matlockite-type barium fluorochloride / rev-vdW-DF2 / bulk modulus 47 GPa; vs lab value: bulk modulus 44 GPa (single crystal, 298 K, ultrasonic pulse echo and Brillouin scattering)
WMo3Te2Se6 in #187 / r2SCAN+rVV10 / bulk modulus 48 GPa
IrCl4F6 in #14 / r2SCAN+rVV10 / bulk modulus 13 GPa
carbon ditelluride (CTe2) in #205 / rVV10 / bulk modulus 11 GPa
Ba3Bi4 in #43 / r2SCAN+rVV10 / bulk modulus 28 GPa
Pu2Mo2C3 in #12 / DFT-r2SCAN / bulk modulus 150 GPa
TbRh2Ge2 in #139 / DFT-r2SCAN / bulk modulus 146 GPa
Cd6ZnTe7 in #160 / Stillinger-Weber (force field) / bulk modulus 44 GPa
Ag2Zr2Zn in I4/mmm / DFT-PBEsol / bulk modulus 113 GPa
AuCoS2 in #194 / DFT-PBEsol / bulk modulus 126 GPa
CuAlSnSe4 in #82 / DFT-r2SCAN / bulk modulus 39 GPa
YZrF7 in P21 / DFT-r2SCAN / bulk modulus 52 GPa
BiPd2Te2 in #194 / r2SCAN+rVV10 / bulk modulus 59 GPa
V2B3 in Cmcm / DFT-r2SCAN / bulk modulus 294 GPa
La2Co2Sn in #15 / DFT-r2SCAN / bulk modulus 59 GPa
Mn3Fe3Si2B in #189 / DFT-r2SCAN / bulk modulus 155 GPa
Y2TiIr3 in #123 / DFT-r2SCAN / bulk modulus 163 GPa
NaLiCdO2 in #12 / MACE-MPA-0 (machine-learned potential) / bulk modulus 52 GPa
Ca5Bi2OSe in P4/mmm / MACE-MPA-0 (machine-learned potential) / bulk modulus 39 GPa
SnI2O6F2 in #4 / r2SCAN+rVV10 / bulk modulus 42 GPa
orthorhombic CsPbBr3 in Pnma / HSEsol / bulk modulus 19 GPa; vs lab value: bulk modulus 17.5 GPa (orthorhombic perovskite, 300 K, high-pressure synchrotron powder XRD)
AgGeF6 in P-1 / DFT-r2SCAN / bulk modulus 30 GPa
PtPdAgZn in #47 / PET-OMAD-S (machine-learned potential) / bulk modulus 169 GPa
InAl5As3Bi3 in #156 / DFT-r2SCAN / bulk modulus 54 GPa
Sc2Ti2CBi2 in #139 / DFT-r2SCAN / bulk modulus 76 GPa
ZnSnAsP in #24 / DFT-r2SCAN / bulk modulus 68 GPa
Pd9Cu2Au in P4/mmm / DFT-r2SCAN / bulk modulus 177 GPa
Ti3RhPdIn3 in #174 / DFT-r2SCAN / bulk modulus 124 GPa
cubic Laves phase CaPt2 / r2SCAN+rVV10 / bulk modulus 155 GPa
RbNiAsO4 in #148 / r2SCAN+U / bulk modulus 63 GPa
Cu3Mo2O9 in #2 / DFT-r2SCAN / bulk modulus 48 GPa
W2Ru3Ir3 in #6 / DFT-r2SCAN / bulk modulus 362 GPa